NaPd$_{3}$H$_{2}$ [P4/mmm, #123] by r2SCAN meta-GGA -> net magnetization 0.00 μB/atom
SrCd$_{2}$Si$_{2}$ [P-3m1, #164] by r2SCAN meta-GGA -> average DOS within approximately ±0.2 eV of the Fermi level 0.635 states/eV per atom
palladium hydride [P4$_{2}$/mmc, #131] by anisotropic Eliashberg theory in PBEsol -> T$_{c}$ (aniso. Eliashberg) 1.1 K; vs expt.: PdH (NaCl type, Fm-3m): superconducting temperature 9 K
SiAs$_{2}$S$_{5}$ [C2, #5] by r2SCAN meta-GGA -> calculated density 2.33 g/cm3, E$_{compound}$ − E$_{competing}$ phases 31 meV/atom, E$_{coh}$ 3.51 eV/atom
LiMgPdSn-type TiFeCoAl by HSE06 hybrid DFT -> calculated band-gap energy 1.45 eV
vacancy-ordered double perovskite cesium zirconium chloride by HSE06+D3 -> calculated minimum direct energy gap 5.02 eV, calculated density 3.47 g/cm3, E$_{compound}$ − E$_{competing}$ phases -163 meV/atom; vs expt.: density 3.33 g/cm³ (cubic); Cs2ZrCl6 (Fm-3m): optical gap 4.77 eV (nanostructure, UV-visible absorption onset)
ordered In$_{0.125}$Ga$_{0.875}$Se$_{0.875}$S$_{0.125}$ [P3m1, #156], +2.25% [1-100]/[0001] shear strain by DFT-LDA -> effective mass of electrons 0.11 m0
ScSbO4 [Cmmm] by HSE06 hybrid DFT -> calculated minimum direct energy gap 3.54 eV, calculated density 5.41 g/cm3
tetragonal tungsten disilicide(001) surface, thickness t = 11.8 Å by GGA-PBE -> avg. NN distance r$_{NN}$ 2.574 angstrom, film thickness t from the outermost nuclear positions 10.35 angstrom, shortest interatomic distance 2.547 angstrom
TiAl2Ru3 [P4/mmm] by GGA-PBEsol -> lowest q = 0 optical phonon frequency ν$_{opt}$ (minus sign if imaginary) 121.4 cm^-1
MgNi$_{2}$P$_{2}$ [I4/mmm, #139] by r2SCAN meta-GGA -> volume 13.1 Å³ per atom
CsNaCd3O4 [Cm] by HSE06 hybrid DFT -> ΔE$_{f}$ -1.10 eV/atom
La$_{2}$O$_{2}$Br [I4/mmm, #139] by r2SCAN+D3 -> calculated density 5.98 g/cm3, E$_{compound}$ − E$_{competing}$ phases 63 meV/atom
CdI2-type hafnium disulfide, two-dimensional (2D) nanosheet, 2-layer by PBE+D3(BJ) -> energy of cleavage 0.42 J/m2
Li$_{2}$TiVO$_{4}$ [P-1, #2] by r2SCAN meta-GGA -> calculated density 4.25 g/cm3, E$_{compound}$ − E$_{competing}$ phases -15 meV/atom, E$_{coh}$ 5.73 eV/atom
Li$_{5}$Sc$_{2}$Nb$_{2}$C$_{3}$ [P-3m1, #164] by r2SCAN meta-GGA -> net magnetization 0.06 μB/atom